Simulation summary

r²SCAN+SOC gives the HfPd2In (110) surface (P4/mmm) (9.5 Å film) (remark: doubtful: it includes the strain energy of another functional's geometry) a surface energy of 1.18 J/m2.
HSE predicts that CuGa5Te8 (C2) has a calculated band gap of 0.83 eV.
r²SCAN predicts that CrMnFe2 (Immm) has a net magnetic moment of 1.47 μB/atom.
DD-r²SCANH with spin-orbit coupling gives β-magnesium molybdate (C2/m) a calculated band gap of 6.83 eV. In the lab, it shows a band gap of 4.97 eV (single crystal, optical absorption edge).
r²SCAN with HSE06 band edges gives crystalline ScVC2 on top of HfSiO4, interfacial oxygen 2 nm⁻² (remark: a learned potential made the glass; doubtful) a hole barrier of 4.815 eV.
HSE06 with spin–orbit coupling predicts that a Si0.0625Ge0.875Sn0.0625/SiGe (53.125% Ge) heterostructure, strained to Ge (001) has an electron barrier from the first layer into the second of -0.298 eV, a hole barrier from the first layer into the second of 0.335 eV, a calculated first layer's gap of 0.645 eV and a calculated second layer's gap of 0.681 eV.
r²SCAN gives VWB2 (Pmc21) a permittivity at 633 nm (ε1) of -0.95 and a permittivity at 633 nm (ε2) of 22.
r²SCAN+U predicts that KPbMoF6 (P-31c) has a nearest neighbours (Mo–F) of 2.07 Å, a nearest neighbours (Pb–F) of 2.47 Å and a nearest neighbours (K–F) of 2.64 Å.
r²SCAN+rVV10 with HSE06 band edges predicts that Sb2Se3(100) with a BaSnO3(110) overlayer has a valence offset (film less substrate) of -2.23 eV and a conduction offset (film less substrate) of -0.99 eV.
GGA-PBEsol gives YbCu4Cd (F-43m) (remark: doubtful) a density of states within about 0.4 eV of the Fermi level of 0.481 states/eV per atom.
GGA-PBEsol gives Ti2ZrZn3 (P4/mmm) (on the lattice of Ti2NbZn3) (remark: doubtful) a resistivity from phonons at 300 K (in the basal plane) of 16.05 μΩ cm.
r²SCAN gives PbLa2S4 (I-42d) a mean electron effective mass of 0.69 m_e.
PBE0 gives a complex of substitutional carbon on the aluminum site and the hydrogen interstitial (C(Al)–H(i)) in alpha-aluminum(III) oxide (R-3c) (remark: C_Al–H_i(-4) can rearrange into a lower defect; some electrons of C_Al–H_i(-4) may be the host's own; C_Al–H_i(-4) may not be converged; the host may rearrange around C_Al–H_i(-3)) a transition level above valence band (-3/-4) of 7.73 eV.
r²SCAN gives Ca5Pt2Au2 (Cmce) a states at the Fermi level per eV per atom of its element (Ca 3d) of 0.36, a states at the Fermi level per eV per atom of its element (Pt 5d) of 0.13 and a states at the Fermi level per eV per atom of its element (Au 5d) of 0.025.
HSE gives Tl2USb2S6 (P-1) a calculated least direct gap of 2.41 eV.
r²SCAN+U+rVV10 predicts that RbMgCrCl6 (P312) has an energy above hull of 27 meV/atom and a density of 2.50 g/cm³.
GGA-PBEsol gives MgYScAl (F-43m) a lowest optical phonon at the zone centre (negative if imaginary) of 184.6 cm⁻¹.
r²SCAN gives NaMgHSe (R-3m) a hole mass (in the ab plane) of 4.2 m_e and a hole mass (along c) of 0.42 m_e.
r²SCAN predicts that ScHfNi2Al4 (Amm2) has a quadrupole coupling size (Hf) of 1497 MHz and a highest NQR line (Hf) of 310 MHz.
r²SCAN predicts that Sr2Ir3Al9 (C2/c) has an electrons per atom (filled shells, Ir 5d) of 8.2, a band centre from the Fermi level (filled shells, Ir 5d) of -3.01 eV, an electrons per atom (filled shells, Al 3p) of 2.2 and a band centre from the Fermi level (filled shells, Al 3p) of -3.28 eV.
HSE06 with spin–orbit coupling predicts that holes in the valence band of lanarkite-type Pb2O(SeO4) has a Seebeck coefficient at 900 K (doping 1e+18 per cm³) of 750 μV/K, a Seebeck coefficient at 900 K (doping 1e+19 per cm³) of 552 μV/K, a Seebeck coefficient at 900 K (doping 1e+20 per cm³) of 354 μV/K and a Seebeck coefficient at 900 K (doping 1e+21 per cm³) of 168 μV/K.
r²SCAN+U predicts that CoSn2O5 (Cmcm) has a calculated band gap of 1.53 eV.
r²SCAN gives CaBiRuO6 (P-31c) a shear modulus of 47.7 GPa, a Young's modulus of 123 GPa, a Poisson ratio of 0.29, a density of 6.01 g/cm³, a hydrostatic bulk modulus of 87.4 GPa and a universal anisotropy index of 0.78.
GW (G0W0@r²SCAN) predicts that ZnHfN2 (P3m1) has a calculated least direct gap of 3.70 eV, a quasiparticle weight at valence top of 0.77, a quasiparticle weight at conduction bottom of 0.81, a calculated band gap with spin-orbit coupling of 3.32 eV and a calculated least direct gap with spin-orbit coupling of 3.67 eV.
HSE predicts that LiZnPO4·H2O (Pna21) has a calculated least direct gap of 6.31 eV.
r²SCAN predicts that Ta3Rh3Pd2 (Pmmm) has a volume of 15.3 Å³/atom.
r²SCAN with HSE06 band edges gives an yttrium interstitial (Y(i)) in β-yttrium tetrahydroborate (in equilibrium with the phases into which the crystal would decompose) (remark: further charges may be stable) a formation energy with Fermi level at valence band top (charge +3) of -6.82 eV, a formation energy with Fermi level at valence band top (charge +2) of -4.26 eV and a formation energy with Fermi level at valence band top (charge 0) of 4.48 eV.
r²SCAN gives BaCu8P4 (I4/m) a nearest neighbours (Cu–P) of 2.25 Å and a nearest neighbours (Ba–P) of 3.41 Å.
r²SCAN gives Sc2BiS (R3m) a resistivity times mean free path along worst axis of 30.8 ×10⁻¹⁶ Ω m².
r²SCAN+U+rVV10 shifted to the HSE06 gap predicts that CuFeI2Br2 (P1) has a calculated onset above band gap of 0.10 eV, an onset of direct absorption at 10 per μm of 2.07 eV, a direct absorption at 589 nm of 14 per μm and an efficiency of an ideal solar cell 0.5 μm thick by direct absorption of 22.3 %.
HSE gives ZnMnTeSe (R3m) an electronic permittivity of 6.26, a refractive index of 2.50, a birefringence of 0.040, a reflectance below the gap of 0.184 and an electronic polarisability of 16.1 Å³ per formula unit.
r²SCAN+U+rVV10 gives Cs3Cr2Cl9 (P63/mmc) (at 300 K) a frequency below which heat is carried (50%) of 26 cm-1 and a frequency below which heat is carried (90%) of 62 cm-1.